DFT results

Formula & Symmetry & System & Method & Remark & Sommerfeld parameter γ [mJ/(mol K²)] & experimental value \\
\hline
Ni3Si & Fm-3m & - & PBEsol+DMFT & - & 7.656 & - \\
VMo4S4Se6 & P3m1 & - & PBEsol+DMFT & - & 19.89 & - \\
IrCo$_3$GeSi$_3$ & R3 & - & PBEsol+DMFT & - & 3.912 & - \\
FeCo$_3$B$_2$ & Fmm2 & - & PBEsol+DMFT & - & 87.90 & - \\
Co4N & Pm-3m & +3% biaxial strain in the (111) plane & PBEsol+DMFT & - & 140.70 & - \\
NbAuAl$_2$ & P4/mmm & biaxial ε$_∥$ = +1%, (100) plane & PBEsol+DMFT & - & 3.664 & - \\
LiCaRuGa$_3$ & R3m & biaxial ε$_∥$ = -1.5%, (0001) plane & PBEsol+DMFT & - & 12.006 & - \\
MnH2 & I4/mmm & at 5 GPa & PBEsol+DMFT & not the ground state & 25.248 & - \\
ordered W$_{0.75}$Mo$_{0.25}$C & P$\bar{6}$m2 & - & PBEsol+DMFT & - & 0.744 & - \\
Mn$_2$YC$_2$ & I4/mmm & - & PBEsol+DMFT & - & 17.945 & - \\
Sc2TiC2 & C2/m & on the lattice of Sc2MnC2 & PBEsol+DMFT & - & 8.290 & - \\
RuO$_2$ & P4$_2$/mnm & under +6.75% shear between [100] and [001] & PBEsol+DMFT & - & 14.064 & RuO2 (P42/mnm): Sommerfeld coefficient = 5.13 mJ/(mol K²) (from 1.1 to 10 K, from the heat capacity, on a single crystal) \\
TiNbAlC & P$\bar{3}$m1 & - & PBEsol+DMFT & - & 2.892 & - \\
Ca$_2$IrRhAg & Cm & - & PBEsol+DMFT & - & 10.535 & - \\
Co$_5$Ge & P$\bar{3}$m1 & at a pressure of 5 GPa & PBEsol+DMFT & - & 153.18 & - \\
LaScRh & P4/nmm & - & PBEsol+DMFT & - & 9.456 & - \\